Simulation summary

SrCaAu₂Ga₂ (space group P3̄m1, trigonal) (uniaxial [11̄00] strain of +1.5%) was studied in PBEsol, where its volume per atom equals 23 A^3/atom. Cs₂LiCuCl₄ (space group Fddd, orthorhombic) was studied in r²SCAN+rVV10, where its ΔE_hull equals 11 meV atom⁻¹, its atomization energy per atom equals 3.43 eV atom⁻¹ and its volumetric mass density equals 3.51 g/cm³. Within r²SCAN with HSE06 band edges, a missing O atom in magnesium metagermanate ilmenite (at the allowed chemical potentials that minimize its formation energy) is found to have a defect formation energy at mid-gap of 2.16 eV. Within HSE06, NaCe2Br6 (space group P-31m) is found to have a calculated minimum direct band gap of 0.80 eV. InAl₅AsSb₅ (space group P3m1, trigonal) ((112̄0) plane strained biaxially by +3%) was studied in HISS, where its lowest zone-center optical phonon frequency (negative if imaginary) equals 34.66 cm^-1. I-42d CuAlTe2(110) on F-43m InP(110) was studied in r²SCAN+rVV10, where its work of separation (WoS) equals 1.37 J m⁻², its closest atomic contact across the interface equals 2.22 Å and its interface dipole equals 0.08 eV. Within PBE+D3, zinc-blende boron monoarsenide is found to have a polycrystalline shear modulus G of 131 GPa, an isotropic modulus of elasticity E of 300 GPa, a Poisson coefficient ν in the isotropic approximation of 0.141, a C11 of 278 GPa, a C12 of 69.9 GPa and a C13 of 69.9 GPa. Experiment gives BAs (F-43m) a shear modulus of 128 GPa (zinc blende, single crystal, from measured elastic constants), a Young's modulus of 388 GPa (cubic, single crystal), a Poisson's ratio of 0.22 (cubic), a C11 of 285 GPa (cubic, single crystal, 298 K) and a C12 of 79.5 GPa (zinc blende, single crystal, from C11 and literature bulk modulus). Within r²SCAN, LaMn₂SiN (space group Cmcm, orthorhombic) is found to have a ΔE_hull of 0.0 meV atom⁻¹, an atomization energy per atom of 4.85 eV atom⁻¹ and a volumetric mass density of 6.02 g/cm³.